According to DFT (r2SCAN), barium silver gold silicide (BaAgAu2Si) (P4/mmm, No. 123) has a states at the Fermi level of 0.31 per eV per atom.

At the r2SCAN+rVV10 level, La(0001) [P63/mmc] on NaF(100) [Fm-3m] (remark: this method failed a lab check: work of separation) shows a work of separation of 0.296 J/m².

At the DFT (r2SCAN) level, titanium ruthenium sulfide (Ti2RuS4) (C2/m, No. 12) shows an interband ε2 (3 eV) of 9.6 and an interband ε2 (5 eV) of 7.8.

According to DFT (r2SCAN), chromium aluminum silicide (Cr6AlSi) (Pm-3, No. 200) has a bulk modulus of 84 GPa.

According to DFT (r2SCAN), calcium silver germanide (Ca2AgGe) (Fm-3m, No. 225) has a permittivity at 633 nm (ε1) of -0.70 and a permittivity at 633 nm (ε2) of 20.

According to DFT (r2SCAN), Pt3Sn2Bi (Cmcm) (remark: metallic, and in good metals electrons carry most of the heat) has a bulk over shear modulus of 3.26, a longitudinal sound speed of 3.72 km/s, a transverse sound speed of 1.74 km/s, a mean sound speed of 1.96 km/s, a Debye temperature of 211 K and a minimum lattice thermal conductivity of 0.52 W/(m K).

According to spin-polarised G₀W₀@r2SCAN, quadruple perovskite SrCu3Sn4O12 (start: r²SCAN) has a margin from the conduction edge up to the lowest empty d level by G0W0 from r2SCAN of 0.76 eV.

Measurements on ZrSi2 (Cmcm) find a volume of 16.71 Å³/atom (diffraction). According to DFT (r2SCAN), zirconium silicide (ZrSi2) (I4/mmm, No. 139) has a volume of 16 Å³/atom.

According to r2SCAN+rVV10, double-layer SnO (remark: this method failed a lab check: normal stiffness) has a normal stiffness of 84.5 GPa/nm.

In the lab, TaV2 (Fd-3m) shows a = 7.16 Å (MgCu2 type, neutron diffraction). According to DFT (r2SCAN), C15 TaV2 (Fd-3m) has a density of 10.49 g/cm³, a mean distance to the nearest neighbour of 2.655 Å, a lattice constant a of 7.101 Å and a mean distance from the V site to its 6 nearest neighbours of 2.510 Å.

According to DFT (PBEsol), LiScNiPb intermetallic (F-43m, No. 216) has a density of 8.281 g/cm³, a mean distance to the nearest neighbour of 2.745 Å, a lattice constant a of 6.340 Å and a mean distance from the Pb site to its 8 nearest neighbours of 2.745 Å.

According to DFT (PBEsol), CrPSiO (Pmc21, No. 26) (moments alternating up-down-up-down) has a mean distance to the nearest neighbour of 1.977 Å.